Computed values

LaTaO₄(001) [P2₁/c] covered by Pd₅B₂(100) [C2/c]; r²SCAN+rVV10; shortest interatomic distance across the interface: 2.09 Å; dipole-induced potential shift at the interface: 0.95 eV
MnCr₂TeO₈ (Cmmm); r²SCAN+U; largest local spin moment inside an integration sphere: 2.55 μ_B
Rh3Si5 (C2/m), no spin; r2SCAN; formation enthalpy: -0.50 eV/atom
tetragonal BiOI (P4/nmm); PBE+D3 (remark: without LO-TO splitting); ω_max(Γ): 428 cm⁻¹
ZrPtCuZn (F4̄3m); r2SCAN; Re εr at 633 nm wavelength: -0.29; imaginary dielectric function ε2(633 nm): 8.3
InGaSSe (R3m), +0.8% biaxial strain in the (0001) plane; r²SCAN+D3(BJ); average volume per atom: 25.6 Å³ per atom
C(110) [Fd3̄m] covered by MgF₂(100) [P4₂/mnm]; r²SCAN+rVV10; interfacial work of separation: 0.234 J m-2; shortest interatomic distance across the interface: 2.80 Å
NH₄(H₂O₂)F (Pnma); HSE06; calculated minimum direct band gap: 6.37 eV; calculated fundamental gap including spin–orbit effects: 6.35 eV
ordered ZnTe₀.₈S₀.₂ (Imm2); r²SCAN+rVV10; calculated density: 5.52 g cm⁻³; energy relative to competing phases: 30 meV atom⁻¹; cohesive energy: 2.74 eV/atom
Ta3Te4 (P63/m); r2SCAN; formation enthalpy: -0.34 eV/atom
CaBi₂PdO₆ (R3); r2SCAN; ordinary index of refraction no (E ⊥ c): 2.632; nc: 2.532
GaAlO3 (R3c); r2SCAN; formation enthalpy: -2.68 eV/atom
forsterite (Mg2SiO4) (Pnma); PBE; average volume per atom: 10.7 Å³ per atom [lab value: volume 10.37 Å³/atom (295 K, diffraction)]
NbMn₃Ga₂C₂ (P3m1), spins ferromagnetic; PBEsol; magnetic moment: 0.61 μB/atom
Ni7Ir (Fm-3m); r2SCAN; average volume per atom: 11.2 Å³ per atom
Mg₃PtAl₃Si₂ (P6̄2m); r2SCAN; magnitude of CQ(Al): 3.73 MHz; frequency of the uppermost Al NQR line: 1.08 MHz; η of the EFG at Si: 0.00